Calculated properties

DFT-r2SCAN run on Pd₄CuZn₅ in P4/mmm, tetragonal finished: hull distance = 10 meV/atom, energy of cohesion = 3.25 eV per atom, DOS at the Fermi level = 0.23 per eV per atom, Sommerfeld parameter γ from the bare DOS at E_F = 5.5 mJ/(mol K²), density ρ = 9.94 g/cm3
DFT-r2SCAN run on L12 Fe₃Ge finished: hull distance = 0.0 meV/atom, energy of cohesion = 4.54 eV per atom, DOS at the Fermi level = 0.35 per eV per atom, Sommerfeld parameter γ from the bare DOS at E_F = 3.28 mJ/(mol K²), density ρ = 8.11 g/cm3
r2SCAN+rVV10 run on amorphous SiO₂–B₂O₃ (81 mol% SiO₂, 19 mol% B₂O₃) (remark: a learned potential made the glass) finished: vibrational entropy S_vib at room temperature = 1.65 k_B per atom, zero-point energy per atom = 113 meV/atom
harmonic phonons (r2SCAN, with PBEsol's Born charges) run on hexagonal GdInO₃ finished: band-edge frequency ratio f_upper/f_lower of the first phononic bandgap calculated with r2SCAN (1 if no gap exists) = 1.06, zero-point energy (ZPE) calculated with r2SCAN = 56.9 meV/atom, vibrational entropy S_vib at 298 K (r2SCAN) = 111.5 J/(mol K), harmonic heat capacity at 298 K by r2SCAN = 101.5 J/(mol K)
r2SCAN, harmonic run on Li₂SnF₆ in P3̄1m, trigonal, element: Sn finished: band-edge frequency ratio f_upper/f_lower of the first phononic bandgap calculated with r2SCAN (1 if no gap exists) = 1, zero-point energy (ZPE) calculated with r2SCAN = 57.9 meV/atom, vibrational entropy S_vib at 298 K (r2SCAN) = 186.3 J/(mol K), Sn phonon band center from r2SCAN = 218 cm⁻¹, mean force constant of Sn (r2SCAN) = 559 N/m, r2SCAN rms vibrational amplitude of Sn per Cartesian direction at 0 K = 0.0331 Å
DFT-r2SCAN run on BaYCoMnO5 in Pm finished: hull distance = 70 meV/atom, energy of cohesion = 5.74 eV per atom, DOS at the Fermi level = 0.11 per eV per atom, Sommerfeld parameter γ from the bare DOS at E_F = 2.25 mJ/(mol K²), density ρ = 6.14 g/cm3
DFT-r2SCAN run on La₂YMg₅ in I4/mmm, tetragonal finished: hull distance = 46 meV/atom, energy of cohesion = 2.66 eV per atom, DOS at the Fermi level = 0.84 per eV per atom, Sommerfeld parameter γ from the bare DOS at E_F = 15.76 mJ/(mol K²), density ρ = 3.62 g/cm3
r2SCAN+rVV10 run on PtSbTe in Pmn2₁, orthorhombic finished: hull distance = 70 meV/atom, energy of cohesion = 4.22 eV per atom, DOS at the Fermi level = 0.52 per eV per atom, Sommerfeld parameter γ from the bare DOS at E_F = 3.69 mJ/(mol K²), density ρ = 9.94 g/cm3, heat of formation with spin-orbit effects included = -0.381 eV per atom
PBEsol+DMFT run on Ba₃NiRu₂Ir₃As₆ in F222, orthorhombic finished: electronic heat capacity coefficient = 22.47 mJ/(mol K²)
r2SCAN+rVV10 run on As₄S₄ in C2/c, monoclinic finished: vibrational entropy at 50 K = 48.8 J/(mol K), vibrational entropy at 100 K = 104.8 J/(mol K), vibrational entropy at 200 K = 198.4 J/(mol K), vibrational entropy at 298 K = 267.2 J/(mol K), vibrational entropy at 600 K = 398.4 J/(mol K), vibrational entropy at 1000 K = 499.2 J/(mol K) [measured: standard entropy 63.5 J/(mol K) for AsS (β, 298.15 K)]
DFT-r2SCAN run on Mo₂FeGaN in P4/mmm, tetragonal finished: hull distance = 171 meV/atom, energy of cohesion = 4.87 eV per atom, DOS at the Fermi level = 0.49 per eV per atom, Sommerfeld parameter γ from the bare DOS at E_F = 5.85 mJ/(mol K²), density ρ = 8.67 g/cm3
DFT-PBEsol run on VMo₂N₃ in R32, rhombohedral finished: average linear thermal expansion coefficient at room temperature = 5.430 ppm/°C, Grüneisen γ(300 K) = 1.828, isobaric heat capacity at room temperature = 113.88 J/(mol K), 298.15 K entropy = 90.42 J/(mol K)
DFT-r2SCAN run on Mn₂Sb₃ in R3̄c, rhombohedral finished: hull distance = 118 meV/atom, energy of cohesion = 2.89 eV per atom, DOS at the Fermi level = 0.42 per eV per atom, Sommerfeld parameter γ from the bare DOS at E_F = 5.00 mJ/(mol K²), density ρ = 6.75 g/cm3, heat of formation with spin-orbit effects included = -0.070 eV per atom
DFT-PBEsol run on Ti in Fm-3m finished: average linear thermal expansion coefficient at room temperature = 8.277 ppm/°C, Grüneisen γ(300 K) = 1.142, isobaric heat capacity at room temperature = 25.05 J/(mol K), 298.15 K entropy = 34.53 J/(mol K) [measured: Ti (P63/mmc): Grüneisen parameter 1.18, heat capacity 25.02 J/(mol K) (298.15 K); Ti (hcp, P63/mmc): linear thermal expansion coefficient 8.5 10⁻⁶/K (298 K); Ti (α, P63/mmc): standard entropy 7.24 cal/(mol K) (298 K)]
r2SCAN+U run on Na2CoCl4 in Pnma finished: vibrational entropy at 50 K = 35.7 J/(mol K), vibrational entropy at 100 K = 98.0 J/(mol K), vibrational entropy at 200 K = 193.9 J/(mol K), vibrational entropy at 298 K = 257.6 J/(mol K), vibrational entropy at 600 K = 375.9 J/(mol K), vibrational entropy at 1000 K = 464.1 J/(mol K)
DFT-r2SCAN run on ZrZn₁₆ in Cmcm, orthorhombic finished: hull distance = 22 meV/atom, energy of cohesion = 1.81 eV per atom, DOS at the Fermi level = 0.22 per eV per atom, Sommerfeld parameter γ from the bare DOS at E_F = 9.0 mJ/(mol K²), density ρ = 7.45 g/cm3
DFT-r2SCAN run on LaWN3 in Amm2 finished: hull distance = 15 meV/atom, energy of cohesion = 6.46 eV per atom, DOS at the Fermi level = 0.07 per eV per atom, Sommerfeld parameter γ from the bare DOS at E_F = 0.75 mJ/(mol K²), density ρ = 9.16 g/cm3, heat of formation with spin-orbit effects included = -1.194 eV per atom
DFT-r2SCAN run on LaZn₂ in Fd3̄m, cubic finished: hull distance = 46 meV/atom, energy of cohesion = 2.65 eV per atom, DOS at the Fermi level = 0.41 per eV per atom, Sommerfeld parameter γ from the bare DOS at E_F = 2.91 mJ/(mol K²), density ρ = 7.15 g/cm3
DFT-r2SCAN run on Ca₄PuZr₃N₈ in R3̄m, rhombohedral finished: hull distance = 8 meV/atom, energy of cohesion = 5.86 eV per atom, DOS at the Fermi level = 0.006 per eV per atom, Sommerfeld parameter γ from the bare DOS at E_F = 0.21 mJ/(mol K²), density ρ = 5.98 g/cm3, heat of formation with spin-orbit effects included = -1.688 eV per atom
a learned potential, harmonic, at constant volume, without any electrons' part, on a structure that the potential relaxed and DFT didn't run on Sc₃C₄ in P4/m, tetragonal finished: harmonic vibrational heat capacity at T = 298 K using a machine-learning force field (MLFF) = 124.6 J/(mol K)
PBEsol+DMFT run on NbSi in P2₁3, cubic finished: electronic heat capacity coefficient = 2.660 mJ/(mol K²)
PBEsol+DMFT run on VNi in P4/mmm, tetragonal, -0.5% [001] uniaxial strain finished: electronic heat capacity coefficient = 6.466 mJ/(mol K²)
r2SCAN+rVV10, harmonic run on Mg₆Be₂₄Se₂₅S₅ in Pm, monoclinic finished: vibrational entropy S_vib at 298 K (r2SCAN) = 1350 J/(mol K), Mg phonon band center from r2SCAN = 236 cm⁻¹, mean force constant of Mg from dispersion-corrected r2SCAN = 88 N/m
DFT-r2SCAN run on Ca₅AuGa₂ in I4/mcm, tetragonal finished: hull distance = 32 meV/atom, energy of cohesion = 2.94 eV per atom, DOS at the Fermi level = 0.68 per eV per atom, Sommerfeld parameter γ from the bare DOS at E_F = 12.80 mJ/(mol K²), density ρ = 3.91 g/cm3, heat of formation with spin-orbit effects included = -0.505 eV per atom
DFT-r2SCAN run on LaMg16Al12 in I-43m finished: hull distance = 11 meV/atom, energy of cohesion = 2.63 eV per atom, DOS at the Fermi level = 0.38 per eV per atom, Sommerfeld parameter γ from the bare DOS at E_F = 25.8 mJ/(mol K²), density ρ = 2.42 g/cm3
r2SCAN+rVV10 run on MoTe₂ in Pmn2₁, orthorhombic finished: hull distance = 15 meV/atom, energy of cohesion = 3.96 eV per atom, DOS at the Fermi level = 0.22 per eV per atom, Sommerfeld parameter γ from the bare DOS at E_F = 1.53 mJ/(mol K²), density ρ = 7.46 g/cm3, heat of formation with spin-orbit effects included = -0.287 eV per atom [measured: MoTe2 (P21/m): formation enthalpy -84 kJ/mol (powder, 298.15 K, quoted from O'Hare and Hope); MoTe2 (P63/mmc): cohesive energy 4.05 eV per atom (heats of formation), density 7.7 g/cm³]
r2SCAN+rVV10 run on YInSeS in P6̄m2, hexagonal finished: vibrational entropy at 50 K = 32.0 J/(mol K), vibrational entropy at 100 K = 72.4 J/(mol K), vibrational entropy at 200 K = 130.0 J/(mol K), vibrational entropy at 298 K = 167.2 J/(mol K), vibrational entropy at 600 K = 235.6 J/(mol K), vibrational entropy at 1000 K = 286.0 J/(mol K)
a learned potential, harmonic, on a structure that the potential relaxed and DFT didn't run on spiroffite-type Co₂Te₃O₈ finished: first phononic band gap edge ratio from a machine-learned interatomic potential (upper/lower, 1 when there is no gap) = 1.04, zero-point energy from a machine-learned potential = 64.4 meV/atom, vibrational contribution to the entropy at T = 298 K (ML potential) = 280 J/(mol K) [measured: standard entropy 319.2 J/(mol K) (powder, 298.15 K, relaxation calorimetry)]
DFT-PBEsol run on GeSi₂ in I4̄m2, tetragonal finished: min. optical phonon freq. at Γ (imag. as negative) = 97.70 cm⁻¹, average linear thermal expansion coefficient at room temperature = 3.545 ppm/°C, Grüneisen γ(300 K) = 0.541, isobaric heat capacity at room temperature = 63.24 J/(mol K), 298.15 K entropy = 70.86 J/(mol K)
DFT-PBEsol run on ordered Si₀.₅Sn₀.₅ in Pmma, orthorhombic finished: min. optical phonon freq. at Γ (imag. as negative) = 50.50 cm⁻¹, average linear thermal expansion coefficient at room temperature = 4.019 ppm/°C, Grüneisen γ(300 K) = 0.526, isobaric heat capacity at room temperature = 22.52 J/(mol K), 298.15 K entropy = 31.84 J/(mol K)
r2SCAN+rVV10 run on K8As2O in P-1 finished: hull distance = 69 meV/atom, energy of cohesion = 2.09 eV per atom, DOS at the Fermi level = 0.04 per eV per atom, Sommerfeld parameter γ from the bare DOS at E_F = 1.0 mJ/(mol K²), density ρ = 1.95 g/cm3
r2SCAN+rVV10 run on α-HIO₃ finished: C_V at 50 K = 17.5 J/(mol K), C_V at 100 K = 39.0 J/(mol K), C_V at 200 K = 66.5 J/(mol K), C_V at 298 K = 82.5 J/(mol K), C_V at 600 K = 104.0 J/(mol K), C_V at 1000 K = 113.0 J/(mol K)